Bi₂CaZr [No. 166] (+2.4% uniaxial strain along [1-100], other dimensions held) was studied in PET-OMat-S (machine-learned potential) (remark: without LO-TO splitting), where its top optical phonon equals 166 cm⁻¹. chromium gallium carbide [No. 194] was studied in r2SCAN meta-GGA, where its net moment equals 0.00 μB per atom. Within r2SCAN meta-GGA, the (10-1) surface of Sr2GeO4 [P21/c] is found to have a surface ionization energy of 5.76 eV. B₃MgNi₇ [No. 141] was studied in r2SCAN meta-GGA, where its states at the Fermi level per eV per atom of its element (Ni 3d) equals 0.58 and its states at the Fermi level per eV per atom of its element (B 2p) equals 0.30. SrLaScO4 [Cmc21] was studied in r2SCAN meta-GGA (remark: signs depend on the cell's orientation), where its second-harmonic coefficient (d32) equals -1.45 pm/V, its second-harmonic coefficient (d33) equals 0.79 pm/V and its second-harmonic coefficient (d31) equals -0.13 pm/V. Within optB88-vdW, BaPtCdSn2 [Imm2] is found to have a density of states within about 0.2 eV of the Fermi level of 0.472 states/eV per atom. Au₂CuFeO₆ [No. 15] was studied in r²SCAN+U, where its shear modulus equals 67.9 GPa, its Young's modulus equals 175 GPa, its Poisson ratio equals 0.29, its density equals 8.74 g/cm³, its hydrostatic bulk modulus equals 134 GPa and its universal anisotropy index equals 0.60. Within r2SCAN meta-GGA, Sb₂SiTiZr₄ [No. 140] is found to have a states at the Fermi level of 0.68 per eV per atom. CuP₄Si₃ [No. 42] was studied in r2SCAN meta-GGA, where its permittivity at 633 nm (ε1) equals 11 and its permittivity at 633 nm (ε2) equals 2.8. Co₈Ga₃Mn₄Si [No. 166] was studied in r2SCAN meta-GGA, where its mean Bader basin volume (Mn) equals 10.0 Å³, its mean Bader basin volume (Co) equals 11.8 Å³, its mean Bader basin volume (Ga) equals 11.5 Å³ and its mean Bader basin volume (Si) equals 11.7 Å³. Hole-type charge carriers in Ag₂AlAuF₆ [No. 12] was studied in r²SCAN with spin–orbit coupling, where its Seebeck coefficient at 900 K (doping 1e+18 per cm³) equals 857 μV/K, its Seebeck coefficient at 900 K (doping 1e+19 per cm³) equals 659 μV/K, its Seebeck coefficient at 900 K (doping 1e+20 per cm³) equals 461 μV/K and its Seebeck coefficient at 900 K (doping 1e+21 per cm³) equals 262 μV/K. cubic yttrium oxide [No. 206] was studied in r2SCAN meta-GGA, where its bulk modulus equals 149 GPa. In experiments on it, the bulk modulus is 147 GPa (C-type cubic bixbyite, powder, high-pressure XRD). La0.5Y0.5Al0.5Sc0.5O3/Ba0.5Ca0.5Sn0.25Ge0.75O3 on La0.5Y0.5Al0.5Sc0.5O3(001) was studied in a dielectric-dependent hybrid with spin–orbit coupling (remark: this method failed a lab check: barrier for electrons), where its electron barrier from the first layer into the second equals -4.023 eV. EuF₅Lu [No. 15] was studied in r2SCAN meta-GGA, where its site moments (Eu) equals 6.80 μB. Within r²SCAN+rVV10, BaPtSrZn [No. 160] is found to have a shear modulus of 9.0 GPa, a Young's modulus of 24.2 GPa, a Poisson ratio of 0.34, a density of 5.83 g/cm³, a hydrostatic bulk modulus of 22.8 GPa and a universal anisotropy index of 2.4. A (2 1 0)-oriented surface of CdMg₃Se₄ [No. 215] was studied in r²SCAN+rVV10, where its surface energy equals 0.83 J/m². Within r²SCAN+U shifted to the HSE06 gap, CoFeO₄Rh [No. 91] is found to have a calculated onset above band gap of 0.13 eV, an onset of direct absorption at 10 per μm of 3.12 eV, a direct absorption at 589 nm of 0.00 per μm and an efficiency of an ideal solar cell 0.5 μm thick by direct absorption of 8.8 %. Within r²SCAN+rVV10, AsP₃Pb₄ [No. 2] is found to have an energy of formation of -0.06 eV per atom. Within r2SCAN meta-GGA, Sn₄Sr₅ [No. 12] is found to have a resistivity times mean free path along worst axis of 183 ×10⁻¹⁶ Ω m². Within r2SCAN meta-GGA, GaIn₃Ti₁₂ [No. 123] is found to have a magnetisation of 0.72 T and a spin polarisation at Fermi level of 20 %. Within r2SCAN meta-GGA, B₂CaIr₂ [No. 70] is found to have a mean Bader charge (Ca) of 1.47 e, a mean Bader charge (Ir) of -0.86 e and a mean Bader charge (B) of 0.12 e. A Zn interstitial in zinc hexafluorostannate [No. 148] was studied in r²SCAN with HSE06 band edges (remark: further charges may be stable), where its zero phonon line (hole capture at charge 0) equals 4.68 eV, its relaxation energy (hole capture at charge 0) equals 1.47 eV, its mean phonon energy (hole capture at charge 0) equals 45 meV, its lower bound on the Huang Rhys factor (hole capture at charge 0) equals 32.8, its classical barrier to nonradiative capture (hole capture at charge 0) equals 1.74 eV and its emission peak if radiative (hole capture at charge 0) equals 3.21 eV. Within r2SCAN meta-GGA, BiGaO₆Pt [No. 163] is found to have a mean Bader basin volume (Bi) of 13.9 Å³, a mean Bader basin volume (Pt) of 12.0 Å³, a mean Bader basin volume (Ga) of 6.8 Å³ and a mean Bader basin volume (O) of 11.8 Å³. Within r2SCAN meta-GGA, amorphous Fe68Nb16Si16 (remark: a learned potential made the glass; some cells are partly ordered) is found to have a harmonic heat capacity (100 K) of 0.225 J/(g K), a harmonic heat capacity (150 K) of 0.309 J/(g K), a harmonic heat capacity (200 K) of 0.354 J/(g K), a harmonic heat capacity (250 K) of 0.380 J/(g K), a harmonic heat capacity (300 K) of 0.395 J/(g K) and a harmonic heat capacity (400 K) of 0.412 J/(g K).